First-principles data

When P-4m2 AlGaAs2(100) [zincblende (110)] on Fd-3m Si(110), fit 2 is calculated with r2SCAN+rVV10, the work of separation is 2.59 J/m², the shortest distance across is 2.38 Å and the interface dipole is -0.45 eV.
When Zn5Pt4Ni [P4/mmm, #123] is calculated with DFT (r2SCAN), the states at the Fermi level is 0.24 per eV per atom.
We ran r2SCAN+rVV10 on C18H14O [P21, #4] and found that its calculated least direct gap is 2.90 eV.
We ran r2SCAN with spin–orbit coupling on Mn2Co2NiPtAl2 [P-4m2] and found that its spin magnetisation is 1.16 T.
We ran DFT (r2SCAN) on CaY3In2 [Pmma] and found that its field gradient Vzz (Ca) is 0.42 ×10²¹ V/m², its field gradient's asymmetry (Ca) is 0.81, its quadrupole coupling size (Ca) is 0.416 MHz and its highest NQR line (Ca) is 0.083 MHz.
When SmLa3N4 [P2/c, #13] is calculated with DFT (r2SCAN), the distance to the next valence band is 0.00 eV.
We ran DFT-PBEsol on HfTiMo2O10 [P-1] and found that its elastic Debye temperature is 311.7 K.
We ran DFT (r2SCAN) on Ca2AuGe2Si [Fmmm] and found that its volume is 22.1 Å³ per atom.
We ran DFT (r2SCAN) on zinc-blende magnesia and found that its shear modulus is 51 GPa and its Young's modulus is 134 GPa. When MgO (Fm-3m) is measured, the shear modulus is 129 GPa (isotropic-solid value) and the Young's modulus is 310 GPa (at room temperature, on a single crystal).
We ran r2SCAN+rVV10 on SnThI6 [P-31c, #163] and found that its field gradient Vzz (I) is 24.8 ×10²¹ V/m², its field gradient's asymmetry (I) is 0.44, its quadrupole coupling size (I) is 412 MHz and its highest NQR line (I) is 119 MHz.
When In2Mg4Ba [R-3m, #166] is calculated with DFT (r2SCAN), the reflectance (450 nm) is 64 %, the reflectance (550 nm) is 64 %, the reflectance (633 nm) is 62 % and the reflectance (650 nm) is 62 %.
When BaRh2P2 [C2/c] is calculated with DFT (r2SCAN), the absorption of a small sphere in water (400 to 700 nm) is 20 μm²/μm³ and the absorption of a small sphere in water (700 to 1350 nm) is 5.8 μm²/μm³.
When Rh5Y2B4 [Fmmm, #69] is calculated with DFT (r2SCAN), the elastic constant (C11) is 393 GPa, the elastic constant (C12) is 109 GPa, the elastic constant (C13) is 107 GPa, the elastic constant (C22) is 298 GPa, the elastic constant (C23) is 149 GPa and the elastic constant (C33) is 384 GPa.
We ran a hybrid's calculation of manganese's light (HSE06 ΔSCF on r2SCAN+U's structure, scaled to measurement) on Zn2SrO3 [Immm, #71] and found that its energy of Mn²⁺'s emission is 1.589 eV.
We ran r2SCAN+rVV10 on HfCaSb2 [R3m, #160] and found that its permittivity at 633 nm (ε1) is 4.7 and its permittivity at 633 nm (ε2) is 8.3.
We ran DFT (r2SCAN) on NiPt2Ge [P4/mmm, #123] and found that its energy of formation is -0.27 eV per atom.
When C14H12ClCuN2O4 [C2/c, #15] is calculated with r2SCAN+rVV10, the electron density of states mass is 5.8 m_e, the effective density of conduction states at 300 K is 3.5e+20 per cm³, the distance to the next conduction band is 0.00 eV, the hole density of states mass is 30 m_e, the effective density of valence states at 300 K is 4.1e+21 per cm³ and the distance to the next valence band is 0.00 eV.
We ran hybrid DFT (HSE06) on AlSr3HO4 [I4/mcm, #140] and found that its calculated band gap is 6.05 eV.
When Tl2Cr5Ti [P-4m2, #115] is calculated with DFT (r2SCAN) (remark: doubtful), the mean distance to the nearest neighbour is 2.316 Å and the lattice constant a is 5.008 Å.
We ran r2SCAN+rVV10 with HSE06 band edges on Ge(111) with a V2GaC(0001) overlayer (remark: this method failed a lab check: a barrier's change between two metals on one substrate) and found that its electron barrier is 0.65 eV and its hole barrier is 0.02 eV.
When boron nitride [P-6m2, #187] (temperature: 300 K) is calculated with r2SCAN+rVV10, the median speed (heat carriers along the best direction) is 9.7 km/s and the median lifetime (heat carriers along the best direction) is 6.8 ps.
We ran r2SCAN+rVV10 on C10H17NO3 [P21, #4] and found that its electrons per atom (filled shells, C 2p) is 2.7, its band centre from the valence band top (filled shells, C 2p) is -4.79 eV, its electrons per atom (filled shells, H 1s) is 0.7, its band centre from the valence band top (filled shells, H 1s) is -4.86 eV, its electrons per atom (filled shells, O 2p) is 4.5 and its band centre from the valence band top (filled shells, O 2p) is -3.49 eV.
We ran DFT (r2SCAN) on Al7YN8 [Pmc21, #26] and found that its energy of formation is -1.56 eV per atom.
We ran DFT (r2SCAN) on Ga2Mg2BaN4 [Cm, #8] and found that its electron Frohlich coupling is 0.901, its electron polaron binding is 52 meV, its electron polaron mass is 0.29 m_e, its hole Frohlich coupling is 2.28, its hole polaron binding is 133 meV and its hole polaron mass is 3.4 m_e.